Computed values

[PBEsol+DMFT] Gd2CuO4 in I4/mmm, -2.4% uniaxial strain along [100]: electronic specific heat coefficient = 3.451 mJ/(mol K²)
[PBEsol+DMFT] IrCo4 in R-3m: electronic specific heat coefficient = 68.70 mJ/(mol K²)
[PBEsol+DMFT] NbRuFe4 in F-43m: electronic specific heat coefficient = 120.72 mJ/(mol K²)
[r2SCAN, harmonic] La₄O₄S₃ in Amm2, No. 38: r2SCAN ratio of the top to the bottom of the first phonon gap (1 if gapless) = 1, vibrational zero-point energy at the r²SCAN level = 44.3 meV per atom, entropy of lattice vibrations at 298 K at the r2SCAN level = 300 J/(mol K)
[r2SCAN+rVV10] ScTe2 in Cmcm: E_hull = 64 meV per atom, cohesive energy = 4.21 eV/atom, electronic density of states at the Fermi level N(E_F) = 0.19 per eV per atom, bare Sommerfeld coefficient = 1.38 mJ/(mol K²), crystal density = 5.59 g/cm^3, ΔH_f (incl. SOC) = -1.133 eV/atom
[r2SCAN] CuCrTaS₄ in Imma, No. 74: E_hull = 46 meV per atom, cohesive energy = 4.84 eV/atom, electronic density of states at the Fermi level N(E_F) = 0.33 per eV per atom, bare Sommerfeld coefficient = 5.39 mJ/(mol K²), crystal density = 5.69 g/cm^3, ΔH_f (incl. SOC) = -0.962 eV/atom
[r2SCAN+rVV10] NaLa4Se5 in I4/m: E_hull = 12 meV per atom, cohesive energy = 5.32 eV/atom, electronic density of states at the Fermi level N(E_F) = 0.40 per eV per atom, bare Sommerfeld coefficient = 9.5 mJ/(mol K²), crystal density = 5.81 g/cm^3
[r2SCAN+U] Rb₂Co₃AcF₁₂ in R3̄, No. 148: E_hull = 54 meV per atom, electronic density of states at the Fermi level N(E_F) = 0.29 per eV per atom, bare Sommerfeld coefficient = 12.4 mJ/(mol K²), crystal density = 4.79 g/cm^3, ΔH_f (incl. SOC) = -2.949 eV/atom
[r2SCAN] CoRh₂Ir in Pmmm, No. 47: E_hull = 58 meV per atom, cohesive energy = 5.65 eV/atom, electronic density of states at the Fermi level N(E_F) = 1.15 per eV per atom, bare Sommerfeld coefficient = 10.88 mJ/(mol K²), crystal density = 14.29 g/cm^3, ΔH_f (incl. SOC) = 0.021 eV/atom
[r2SCAN, harmonic, at constant volume] trisilver phosphate (Ag₃PO₄) in P3̄m1, No. 164: isochoric heat capacity at 298 K from r2SCAN harmonic lattice dynamics = 152.8 J/(mol K); vs lab value: Ag3PO4 (P-43n): heat capacity 37.5 cal/(mol K) (293 to 325 K)
[r2SCAN+rVV10, harmonic, at constant volume] Ag2MgSiS4 in Pc: isochoric heat capacity at 298 K from r2SCAN harmonic lattice dynamics = 175.2 J/(mol K)
[r2SCAN] Mo3ReBe8 in P3m1: E_hull = 0.0 meV per atom, cohesive energy = 4.94 eV/atom, electronic density of states at the Fermi level N(E_F) = 0.22 per eV per atom, bare Sommerfeld coefficient = 6.4 mJ/(mol K²), crystal density = 7.42 g/cm^3, ΔH_f (incl. SOC) = -0.369 eV/atom
[r2SCAN] Ni4In3Ga2 in C2/m: E_hull = 107 meV per atom, cohesive energy = 3.69 eV/atom, electronic density of states at the Fermi level N(E_F) = 0.39 per eV per atom, bare Sommerfeld coefficient = 8.19 mJ/(mol K²), crystal density = 8.43 g/cm^3
[PBEsol] herzenbergite (stannous sulfide) (SnS), under 3 GPa: lowest zone-centre optic mode frequency (negative when imaginary) = 36.31 cm^-1, directionally averaged linear coefficient of thermal expansion (CTE) at room temperature = 10.69 ×10⁻⁶ K⁻¹, Grüneisen γ(300 K) = 0.986, C_p at room temperature = 47.78 J/(mol K), standard entropy at 298.15 K = 75.08 J/(mol K); vs lab value: SnS (Pnma) at ambient pressure: heat capacity 49.3 J/(mol K) (298 K), standard entropy 77 J/(mol K) (298.15 K, evaluated compilation); SnS (α, Pnma) at ambient pressure: linear thermal expansion coefficient 14.1 10⁻⁶/K (300 K, average over axes)
[PBEsol+DMFT] Cr2C in I4/mcm: electronic specific heat coefficient = 7.470 mJ/(mol K²)
[r2SCAN] AgAuP3 in C2/m: C_V at 50 K = 40.0 J/(mol K), C_V at 100 K = 65.0 J/(mol K), C_V at 200 K = 96.5 J/(mol K), C_V at 298 K = 109.5 J/(mol K), C_V at 600 K = 120.5 J/(mol K), C_V at 1000 K = 123.0 J/(mol K)
[r2SCAN+rVV10] Sn₃P₄ in R3̄m, No. 166: E_hull = 94 meV per atom, cohesive energy = 3.48 eV/atom, electronic density of states at the Fermi level N(E_F) = 0.21 per eV per atom, bare Sommerfeld coefficient = 3.50 mJ/(mol K²), crystal density = 4.76 g/cm^3, ΔH_f (incl. SOC) = 0.035 eV/atom
[r2SCAN] Sr₂PtZn in P2₁/m, No. 11: E_hull = 0.0 meV per atom, cohesive energy = 3.32 eV/atom, electronic density of states at the Fermi level N(E_F) = 0.57 per eV per atom, bare Sommerfeld coefficient = 5.36 mJ/(mol K²), crystal density = 6.32 g/cm^3, ΔH_f (incl. SOC) = -0.616 eV/atom
[r2SCAN+rVV10] silver aluminium diselenide (AgAlSe₂) in P4₂/m, No. 84: phonon entropy S_ph(50 K) = 36.8 J/(mol K), phonon entropy S_ph(100 K) = 72.8 J/(mol K), phonon entropy S_ph(200 K) = 125.2 J/(mol K), phonon entropy S_ph(298 K) = 160.4 J/(mol K), phonon entropy S_ph(600 K) = 227.2 J/(mol K), phonon entropy S_ph(1000 K) = 277.6 J/(mol K)
[r2SCAN] Fe₂Pd₆Ge in Fmmm, No. 69: E_hull = 40 meV per atom, cohesive energy = 4.44 eV/atom, electronic density of states at the Fermi level N(E_F) = 0.46 per eV per atom, bare Sommerfeld coefficient = 9.72 mJ/(mol K²), crystal density = 10.5 g/cm^3
[r2SCAN] Ca₃Au₉Ga₂ in Pnnm, No. 58: E_hull = 5 meV per atom, cohesive energy = 3.66 eV/atom, electronic density of states at the Fermi level N(E_F) = 0.33 per eV per atom, bare Sommerfeld coefficient = 10.8 mJ/(mol K²), crystal density = 11.79 g/cm^3, ΔH_f (incl. SOC) = -0.617 eV/atom
[r2SCAN] MgRuPt6 in C2/m: E_hull = 84 meV per atom, cohesive energy = 5.52 eV/atom, electronic density of states at the Fermi level N(E_F) = 1.08 per eV per atom, bare Sommerfeld coefficient = 20.40 mJ/(mol K²), crystal density = 17.74 g/cm^3, ΔH_f (incl. SOC) = -0.244 eV/atom
[r2SCAN, quasi-harmonic to first order, at constant pressure, with the electrons' part, if any] LiEuSn in P6̄m2, No. 187: r2SCAN-calculated heat capacity Cp at room temperature = 73.5 J/(mol K)
[r2SCAN] SrCaPt₈B₂ in P6/mmm, No. 191: E_hull = 0.0 meV per atom, cohesive energy = 5.87 eV/atom, electronic density of states at the Fermi level N(E_F) = 0.44 per eV per atom, bare Sommerfeld coefficient = 12.5 mJ/(mol K²), crystal density = 14.39 g/cm^3, ΔH_f (incl. SOC) = -0.699 eV/atom